First-principles data

| Crystal | Space group | Case | Theory | Calculated band-gap energy [eV] | expt. |
|---|---|---|---|---|---|
| tetragonal P2SiZn | P-4m2 | - | HSE06 | 1.46 | P2SiZn (chalcopyrite, I-42d): band gap 2.1 eV (earlier experiments on single crystals) |
| tetragonal O3PbTi | - | (001) biaxial strain, ε = -1.6% | GW (G0W0@PBE) | 3.59 | - |
| rhombohedral Al4C3 | - | (0001) biaxial strain, ε = +1% | r2SCAN+D4 | 1.68 | unstrained Al4C3 (R-3m): band gap 3.0 eV (approximate value) |
| monoclinic B2H6 | P2_1/c | - | r2SCAN+rVV10 | 5.75 | - |